Simulation summary

Mg2Cd2BeSe5 in Imm2 / GGA-PBEsol / ε(0): 9
NaTlTe in P4/nmm / r2SCAN+rVV10 / net spin moment: 0.0 μ_B/atom
Co2P3O10 in P21/m / r2SCAN+U shifted to the HSE06 gap / zero-frequency electronic refractive index: 2.51 / ε∞: 6.32 / optical constant n at 589 nm: 1.57 / zero-frequency electronic birefringence Δn(0): 1.507 / birefringence Δn at 589 nm: 0.806 / threshold energy for direct absorption of 1 per micrometer: 0.80 eV
θ-copper dialuminide in I4/mcm / rVV10 / average volume per atom: 15 Å^3/atom; vs expt.: volume = 14.96 Å³/atom (diffraction)
Ca2OS in Pmmn / r²SCAN / average volume per atom: 19 Å^3/atom
Mn4O7F in Cc / r2SCAN+U / EFG Vzz (F): 10.7 ×10²¹ V/m² / quadrupole asymmetry parameter for fluorine: 0.78
Cr3Al2Ge in P-3m1, double counting: fixed, bands: r2scan, kelvin: 600 / r2SCAN+DMFT at 600 K with a fixed double counting / magnetic-ion share of the DMFT DOS at the gap edge where that share is smaller (0 if gapless or if a wide band sets the gap): 0.00 %
Rb2PtNpO6 in I4/mmm / r²SCAN / Re εr at 633 nm wavelength: 3.7 / imaginary relative permittivity (2nk) at 633 nm: 6.8
MoSiGe in P3212, biaxially strained by +1.5% in the (0001) plane, cell otherwise fixed / r²SCAN / lowest Γ-point phonon frequency excluding acoustic modes (imaginary reported as negative): 149.2 cm^-1
CaAg3Zn in I4mm / r²SCAN / E_f: -0.2 eV atom⁻¹
half-Heusler HfNiSn in F-43m, Ni vacancy, in the growth that favours it most / r2SCAN with HSE06 band edges / energy of defect formation with the Fermi level at the gap centre: 1.17 eV
RbLiZnH4 in P21/m / r²SCAN / energy above the ground-state hull: 17 meV per atom / atomisation energy per atom: 2.16 eV atom⁻¹ / ρ: 2.70 g/cm³
Sc3Ru3Ge2As in P-62m / r²SCAN / average Sc Bader charge: 1.58 e / average Ru Bader charge: -0.69 e / average Ge Bader charge: -1.12 e / average As Bader charge: -0.44 e
Sr4Pd3In in Pmm2 / r²SCAN / average Sr Bader charge: 1.30 e / average Pd Bader charge: -1.42 e / average In Bader charge: -0.93 e
Zr4Rh3Au in Imm2 / r²SCAN / rigidity modulus: 35.9 GPa / modulus of elasticity: 100 GPa / Poisson ratio (ν): 0.39 / ρ: 9.67 g/cm³ / K: 153 GPa / universal anisotropy index A^U: 1.7
Hg2Cd2ZnTe5 in C2 / r²SCAN / net spin moment: 0.0 μ_B/atom